At the PET-OMat-S (machine-learned potential) level, Y2PdMn3Ga4 (P-4m2) (remark: without LO-TO splitting) shows a top zone-centre optical mode of 257 cm-1.
According to r2SCAN+rVV10, CdCs3Cl5 (I4/mcm, No. 140) (remark: without LO-TO splitting) has a top zone-centre optical mode of 277 cm-1.
According to PBEsol, AlIn2GaN4 (I-4, No. 82) (remark: without LO-TO splitting) has a top zone-centre optical mode of 669 cm-1.
According to PBEsol, MgCu2Sr2O2Se2 (I4/mmm, No. 139) (remark: without LO-TO splitting) has a top zone-centre optical mode of 561 cm-1.
At the SevenNet-l3i5 (machine-learned potential) level, PtMnO4 (I41md, No. 109) (remark: not the ground state; without LO-TO splitting) shows a top zone-centre optical mode of 704 cm-1.
According to r2SCAN, ZnCa2P2 (P63/mmc, No. 194) (remark: has imaginary modes; without LO-TO splitting) has a top zone-centre optical mode of 328 cm-1.
At the r2SCAN level, cubic perovskite MoBaO3 (Pm-3m, No. 221) (uniaxial strain ε = -1% along [001]) (remark: without LO-TO splitting) shows a top zone-centre optical mode of 562 cm-1.
According to r2SCAN, Na5UO6 (C2/m) (remark: without LO-TO splitting) has a top zone-centre optical mode of 655 cm-1.
According to HSE06, Al3InP4 (Pmm2, No. 25) (remark: without LO-TO splitting) has a top zone-centre optical mode of 447 cm-1.
At the r2SCAN level, AgPdBF6 (P1, No. 1) (remark: without LO-TO splitting) shows a top zone-centre optical mode of 1131 cm-1.
At the HSE06 level, Sc2Ir (I4/mmm) (remark: without LO-TO splitting) shows a top zone-centre optical mode of 291 cm-1.
According to PET-OMat-S (machine-learned potential), MnCeOTe2 (C2/m, No. 12) (remark: without LO-TO splitting) has a top zone-centre optical mode of 348 cm-1.
According to MACE-MPA-0 (machine-learned potential), Al4TiAg3 (P4/mmm, No. 123) (remark: without LO-TO splitting) has a top zone-centre optical mode of 250 cm-1.
When unstrained CdTe (F-43m) is measured, the highest zone-centre phonon is 141 cm⁻¹ (Raman scattering). At the Stillinger-Weber (force field) level, cinnabar-type cadmium telluride (+1% [1-100] uniaxial strain, lateral dimensions fixed) (remark: without LO-TO splitting) shows a top zone-centre optical mode of 142 cm-1.
At the HSE06 level, AlGaTe3 (Cc) (+1% biaxial strain in the (100) plane) (remark: without LO-TO splitting) shows a top zone-centre optical mode of 340 cm-1.
According to PET-OMAD-S (machine-learned potential), PdHf2N (R3m, No. 160) (remark: without LO-TO splitting) has a top zone-centre optical mode of 528 cm-1.